Ba3P in C2/m, #12
functional: r2SCAN+rVV10
computed band gap: 0.00 eV

Rb2Pu2TiSe6 in C2/m
functional: r2SCAN+rVV10
electrons per atom (filled shells, Rb 4p): 6.0
band centre from the valence band top (filled shells, Rb 4p): -11.77 eV
electrons per atom (filled shells, Pu 6d): 2.1
electrons per atom (filled shells, Pu 5f): 5.3
band centre from the valence band top (filled shells, Pu 5f): -0.97 eV
electrons per atom (filled shells, Ti 3d): 2.5

Ca3Mg3In2 in P-62m, #189
functional: r2SCAN meta-GGA
net moment: 0.05 μB/atom

Cs3Sr2NpO6 in C2/m, #12
functional: r2SCAN shifted to the HSE06 gap
refractive index at long wavelengths: 1.85
electronic permittivity: 3.43
refractive index at 589 nm: 1.88
birefringence at long wavelengths: 0.039
birefringence at 589 nm: 0.039
Abbe number: 36

monazite-type SrSeO4
functional: HSE06 hybrid DFT
lattice constant a: 6.910 Å
lattice constant b: 7.390 Å
lattice constant c: 8.674 Å
β of the conventional cell: 126.7 °
observed: b = 7.34 Å (single crystal, single-crystal X-ray diffraction, on the paper's own axes)

Pt3SSe2Te3 in P3m1, #156
functional: RPA@r2SCAN
energy of formation: -0.36 eV/atom

AgTcCl4 in P-1
functional: r2SCAN+rVV10
field gradient Vzz (Ag): -4.90 ×10²¹ V/m²
field gradient's asymmetry (Ag): 0.75
field gradient Vzz (Tc): 21.4 ×10²¹ V/m²
field gradient's asymmetry (Tc): 0.03
quadrupole coupling size (Tc): 66.8 MHz
highest NQR line (Tc): 11.1 MHz

CSi5 in R32, #155, biaxially strained by +1% in the (0001) plane, cell otherwise fixed
functional: N12
energy relative to the unstrained cell: 2.655 meV/atom
mean in-plane stress, positive in tension: 2.880 GPa

Mg4BeSi5F30 in R-3, #148
functional: r2SCAN meta-GGA
energy of formation: -3.55 eV/atom

Hf0.8La0.2O1.9/GaN
functional: r2SCAN with hybrid band edges
remark: a learned potential made the glass
hole barrier: 1.14 eV

monoclinic InVO4 in C2/m, #12, Ag atom occupying an In lattice site (site 2 of 2), 1-in-4 replacement
functional: PBEsol+U
net spin moment of the cell: 1.999 μB
largest spin moment on one atom: 0.697 μB

Ba3P4(110) (Fdd2) on TlSe(211) (I4/mcm)
functional: r2SCAN+rVV10 with HSE06 band edges
valence offset (film less substrate): -0.0568 eV
conduction offset (film less substrate): 0.491 eV

YNi3Co4O12 in Im-3, #204
functional: r2SCAN+U
magnetisation: 0.065 T

C11H15BF2 in P-1, #2
functional: r2SCAN+rVV10
field gradient Vzz (B): 3.34 ×10²¹ V/m²
field gradient's asymmetry (B): 0.70
quadrupole coupling size (B): 3.28 MHz
highest NQR line (B): 1.77 MHz

RhIn5 in I4/mcm, #140
functional: r2SCAN meta-GGA
states at the Fermi level per eV per atom of its element (Rh 4d): 0.35
states at the Fermi level per eV per atom of its element (In 5s): 0.097
states at the Fermi level per eV per atom of its element (In 5p): 0.29

LaZnGeO in P4/nmm, #129
functional: r2SCAN meta-GGA
electrons per atom (filled shells, La 5d): 1.4
band centre from the Fermi level (filled shells, La 5d): -3.85 eV
electrons per atom (filled shells, La 4f): 0.2
band centre from the Fermi level (filled shells, La 4f): -2.86 eV
electrons per atom (filled shells, Zn 3d): 9.9
band centre from the Fermi level (filled shells, Zn 3d): -7.31 eV